## ErInAu (P-62m, Z = 3, diffraction)
Measured results
unit cell volume: 196.2 Å³, or 21.80 Å³ per atom

## Ba2NiWO6 (Fm-3m, Z = 4, powder XRD)
Measured results
unit cell volume: 524.9 Å³, or 13.12 Å³ per atom

## C7H8N2O3S (P-1, Z = 2, 110 K, diffraction)
Measured results
unit cell volume: 412.1 Å³, or 9.81 Å³ per atom

## YbSn3 (AuCu3-type simple cubic, Pm-3m, Z = 1)
Measured results
unit cell volume: 102.5 Å³, or 25.63 Å³ per atom

## HgH12C2Br4N6 (C2/c, Z = 4, 298 K, diffraction)
Measured results
unit cell volume: 1391 Å³, or 13.91 Å³ per atom

## Ba4TiP4 (P-43n, Z = 8, diffraction)
Measured results
unit cell volume: 2282 Å³, or 31.70 Å³ per atom

## MnS (γ, wurtzite, P63mc, Z = 2, X-ray powder diffraction)
Measured results
unit cell volume: 88.4 Å³, or 22.10 Å³ per atom

## SrSn2As2 (R-3m, hexagonal axes, Z = 3, 295 K, powder X-ray diffraction)
Measured results
unit cell volume: 408.4 Å³, or 27.22 Å³ per atom

## AgI (wurtzite, P63mc, 4 atoms per cell, 298 K)
Measured results
unit cell volume: 137.8 Å³, or 34.45 Å³ per atom

## Ba3NaEu3Si6O20 (Ama2, 132 atoms per cell, 293 K, diffraction)
Measured results
unit cell volume: 1963 Å³, or 14.87 Å³ per atom

## Cs2AgBiBr6 (cubic double perovskite, Fm-3m, 40 atoms per cell, 300 K, neutron powder diffraction)
Measured results
unit cell volume: 1435 Å³, or 35.87 Å³ per atom

## CsAsSe2 (P21/c, 32 atoms per cell, 292 K, diffraction)
Measured results
unit cell volume: 1088 Å³, or 33.99 Å³ per atom

## CrSn2 (Fddd, 48 atoms per cell, diffraction)
Measured results
unit cell volume: 944.5 Å³, or 19.68 Å³ per atom

## C15H26O3S (P1, 45 atoms per cell, 293 K, diffraction)
Measured results
unit cell volume: 385.1 Å³, or 8.56 Å³ per atom

## KInSe2 (C2/c, Z = 16, diffraction)
Measured results
unit cell volume: 1995 Å³, or 31.17 Å³ per atom

## H4C6SIClO2 (P21/c, 60 atoms per cell, 93 K, diffraction)
Measured results
unit cell volume: 851.3 Å³, or 14.19 Å³ per atom